Calculated properties

| compound | space group | theory | remark | formation energy per atom [eV atom⁻¹] | lab value |
|---|---|---|---|---|---|
| Pd2Ga | Pnma | SCAN | - | -0.64 | formation enthalpy = -193.2 kJ/mol (powder, direct synthesis calorimetry) |
| AgAuNiBi | P3m1 | RPA@r2SCAN | doubtful: it includes the strain energy of another functional's geometry | 0.33 | - |
| Mg₃Si₂ | P4/mbm | r²SCAN | - | -0.06 | - |
| CuPuGeTe₃ | P2₁/m | r2SCAN+rVV10 | - | -0.59 | - |
| Ba2Sr3Ca2 | C2/m | r²SCAN | - | 0.00 | - |
| zinc metaborate | Cccm | GGA-PBEsol | - | -1.99 | - |
| LuInB₂O₆ | R3̄ | PBEsol+D3 | doubtful: it includes the strain energy of another functional's geometry | -2.66 | - |
| NH₄Cd₂ClF₄ | Pnma | r2SCAN+rVV10 | - | -1.60 | - |
| NiTiMoO6 | Pna21 | r2SCAN+U | - | -2.23 | - |
| Ag₂Au₆GeSb | C2 | r²SCAN | - | 0.06 | - |
| Au₂O₃Se₃S | P2₁/m | HSE06+D3 | - | -0.47 | - |
| TiVGe₂ | Pmm2 | LDA | - | -0.37 | - |
| Ti₅Ru₅Sb | P3m1 | r2SCAN+rVV10 | - | -0.71 | - |
| Rb₂NaHgCl₅ | Cmc2₁ | r2SCAN+rVV10 | - | -1.76 | - |
| Ni₂PtAl₅ | Imm2 | HSE | - | -0.56 | - |
| KZn₂I₅ | C2 | AM05 | - | -0.88 | - |
| alpha-SnS | Pnma | SCAN | - | -0.47 | formation enthalpy = -100 kJ/mol (298 K) |
| Sr₂LaSbO₆ | P2₁/c | r²SCAN | - | -2.85 | - |
| YIn₄As₅ | I4̄m2 | r²SCAN | doubtful: two programs disagree under PBEsol | -0.54 | - |
| BaPdAlSi₂ | I4mm | HSE | - | -0.52 | - |
| Hf₅C₄P | Immm | r²SCAN | - | -1.10 | - |
| La₃MgNi₃ | Cmcm | r²SCAN | - | -0.21 | - |
| BeZnSe₂ | Pmc2₁ | r2SCAN+D3(BJ)-ATM | doubtful: it includes the strain energy of another functional's geometry | -0.86 | - |
| Mg4MnPd5 | P4/mmm | r²SCAN | not the ground state | -0.67 | - |
| SrPd4Ge | C2/m | r²SCAN | - | -0.53 | - |
| Si₂AsPCl₂ | P2₁ | PBE0 | - | -0.61 | - |
| AuSi | Cmcm | GGA-PBEsol | - | -0.05 | - |
| scheelite thorium orthogermanate | - | r²SCAN | - | -3.01 | - |
| Rh₂AgZn₃ | Cmmm | HSE | - | -0.46 | - |
| Hf₃Ru₂Ag | P4/mmm | r²SCAN | - | -0.53 | - |
| MgIn2S4 | Imma | optB86b-vdW | - | -0.89 | - |
| PtPd₈Sn₂ | Immm | GGA-PBEsol | - | -0.34 | - |